Calculated properties

1. Sr2Ag2NiO2Se2 (I4/mmm): DFT-r2SCAN (remark: has imaginary modes; without LO-TO splitting) maximum zone-center phonon frequency (no LO-TO splitting) 445 cm-1
2. Sr5Ga (P4/mmm): DFT-PBEsol (remark: without LO-TO splitting) maximum zone-center phonon frequency (no LO-TO splitting) 113 cm-1
3. Cs2LiNF6 (Fm-3m), under 6 GPa pressure: DFT-PBEsol (remark: without LO-TO splitting) maximum zone-center phonon frequency (no LO-TO splitting) 469 cm-1
4. BaYPt4 (F-43m): DFT-r2SCAN (remark: without LO-TO splitting) maximum zone-center phonon frequency (no LO-TO splitting) 196 cm-1
5. wolframite-type nickel(II) molybdate (P2/c), -3% biaxial strain in (001), no Poisson relaxation: DFT-r2SCAN (remark: not the ground state; without LO-TO splitting) maximum zone-center phonon frequency (no LO-TO splitting) 870 cm-1; vs measured: unstrained NiMoO4 (P2/c): highest zone-centre phonon = 852 cm⁻¹ (polycrystal, 295 K, Raman spectroscopy)
6. MgScZn4 (Pmmm): PET-OMat-S (machine-learned potential) (remark: without LO-TO splitting) maximum zone-center phonon frequency (no LO-TO splitting) 230 cm-1
7. Sr4TiSnO8 (C2/m): DFT-PBEsol (remark: without LO-TO splitting) maximum zone-center phonon frequency (no LO-TO splitting) 788 cm-1
8. BaBiO2I (I4mm), +2.25% shear, axes [100] and [001]: DFT-PBEsol (remark: without LO-TO splitting) maximum zone-center phonon frequency (no LO-TO splitting) 393 cm-1
9. hcp nickel, -2% equibiaxial strain in (10-10): DFT-r2SCAN (remark: without LO-TO splitting) maximum zone-center phonon frequency (no LO-TO splitting) 304 cm-1
10. CHKN2 (P212121): r²SCAN+rVV10 (remark: without LO-TO splitting) maximum zone-center phonon frequency (no LO-TO splitting) 3310 cm-1
11. CsErSiS4 (P212121): r²SCAN+rVV10 (remark: without LO-TO splitting) maximum zone-center phonon frequency (no LO-TO splitting) 573 cm-1
12. Ni2B (I4/mcm), +1.2% uniaxial strain along [001]: HISS (remark: without LO-TO splitting) maximum zone-center phonon frequency (no LO-TO splitting) 462 cm-1